We ran r2SCAN on La4NiPt (space group P21/m) and found that its elastic modulus c11 is 50.6 GPa, its elastic modulus c12 is 25.1 GPa, its elastic modulus c13 is 34.9 GPa, its elastic modulus c22 is 50.8 GPa, its elastic modulus c23 is 29.6 GPa and its elastic modulus c33 is 94.3 GPa.
When Ba3Au4Bi2 (space group C2/m) is calculated with r²SCAN+rVV10, the lightness in the CIE L*a*b* color space is 76, the a* coordinate in CIELAB color space is -7, the b* coordinate in CIELAB colour space is 10 and the CIELAB chroma C* is 12.
We ran r²SCAN+rVV10 on C15H14Cl2CuN6O2 (space group P-1) and found that its elastic modulus c24 is 2.7 GPa, its elastic modulus c25 is -1.4 GPa, its elastic modulus c26 is -4.1 GPa, its elastic modulus c34 is 2.3 GPa, its elastic modulus c35 is 3.4 GPa and its elastic modulus c36 is -0.4 GPa.
When Eu2ZnGa (space group Fm-3m) is calculated with r2SCAN, the ⟨q_Bader⟩(Eu) is 1.13 e, the ⟨q_Bader⟩(Zn) is -0.92 e and the ⟨q_Bader⟩(Ga) is -1.34 e.
When AuSn4Sb (space group Cmcm) is calculated with r2SCAN, the total DOS at the Fermi energy calculated with SOC is 0.42 per eV per atom.
When InP(110) (F-43m) deposited on AlInAs2(100) (P-4m2) [zincblende (110)] is calculated with r²SCAN+rVV10, the interfacial work of separation is 1.82 J/m^2, the smallest atom-to-atom distance between the two slabs is 2.37 Å and the potential energy step across the interfacial dipole layer is -0.11 eV.
When SrPbLa2Ni2Ru2O12 (space group P1) is calculated with r2SCAN, the volume per atom is 12.2 Å^3/atom.
Experiment gives Lu2O3 (Ia-3) a thermal conductivity of 12.2 W/(m K) (295 K). When Lu2O3 (space group R-3c) (temperature: 300) is calculated with HSE06, the HSE06 lattice thermal conductivity κ_lat in the c direction at 300 K from the phonon Boltzmann equation is 14.45 W/m·K.